## Cu3SbSe4 in Pmn21
r²SCAN results
ρλ along the worst axis: 142 ×10⁻¹⁶ Ω m²

## Pa-3 PdAs2(100) on P63mc AlN(10-10)
r2SCAN+rVV10 results
minimum atom–atom distance between film and substrate: 1.93 angstrom
interface dipole barrier: 1.08 eV

## C4H12Br4Se2Te in P2_1/c
r2SCAN+rVV10 results
V/N: 15.4 A^3/atom
observed: volume 15.49 Å³/atom (100 K, diffraction)

## AlB2-type zirconium boride
DFT-LDA results
bulk modulus K: 262 GPa
observed: bulk modulus 240.1 GPa (single crystal, 300 K, rectangular parallelepiped resonance)

## wurtzite-derived Mg2N3Sb
HSE06 with spin-orbit coupling, on the junction's k-mesh results
calculated bandgap of the junction crystal including SOC: 2.70 eV

## MnPd15Sn4 in P4/mmm
r²SCAN results
manganese electric field gradient (Vzz): -0.01 ×10²¹ V/m²

## O7P2V in C2/c
r2SCAN+U results
mean atoms-in-molecules (AIM) basin volume for V: 7.6 Å^3
mean atoms-in-molecules (AIM) basin volume for P: 2.8 Å^3
mean atoms-in-molecules (AIM) basin volume for O: 15.4 Å^3

## At3Cs2K in P-3m1
r2SCAN shifted to the HSE06 gap + SOC results
direct absorption onset at α = 1 μm⁻¹: 3.22 eV
calculated optical absorption onset relative to Eg: 0.02 eV
direct absorption onset at α = 10 μm⁻¹: 4.26 eV
direct-transition absorption coefficient α(589 nm): 0.00 per μm
ideal solar cell efficiency η (thickness L = 0.5 μm, direct absorption): 2.6 %

## GaRhSrZn in R3m
r²SCAN results
average Bader charge of Sr: 1.36 e
average Bader charge of Rh: -1.25 e
average Bader charge of Zn: -0.13 e
average Bader charge of Ga: 0.01 e

## HfO4Sn in C2/c
GGA-PBEsol results
lowest zone-center optical phonon frequency (negative if imaginary): 112.3 1/cm
orientationally averaged electronic relative permittivity εr,∞: 5.034
n∞ (orientational average): 2.244

## HgSb4S8 in C2/c, on the r2SCAN+rVV10 structure
HSE06 with spin-orbit coupling results
calculated bandgap: 1.70 eV
observed: band gap 1.68 eV (powder, diffuse reflectance absorption edge)

## calcium gallium sulfide in Cccm
r²SCAN results
average Ca vibrational frequency ωav: 136 1/cm
average Ga vibrational frequency ωav: 184 1/cm
average S vibrational frequency ωav: 250 1/cm

## Cl2F2H2Sr2Yb in Cmce
r²SCAN results
net magnetization: 0.00 μB/atom

## LiPrO2 in P21/c
HSE results
high-frequency relative permittivity: 3.91
refractive index (RI): 1.98
optical anisotropy Δn: 0.028
sub-bandgap reflectance: 0.108
electronic polarizability αe: 5.98 Å³ per formula unit

## InNi2S3 in P-3m1
r²SCAN results
V/N: 16.9 A^3/atom

## ordered Mg0.4Zn0.6Se0.2S0.8 in I-4m2, Mg-site Co
r2SCAN with HSE06 band edges results
remark: further charges may be stable
zero-phonon energy for hole capture at a centre of charge -1: 3.04 eV
lattice relaxation energy for hole capture by the -1 charge state: 0.29 eV
average phonon energy for hole capture in charge state -1: 33 meV
HR factor S, lower limit (h⁺ capture, charge state -1): 8.8
classical NMP hole-capture barrier (initial charge state -1): 6.48 eV
peak emission energy Eem for hole capture at charge -1 (if radiative): 2.74 eV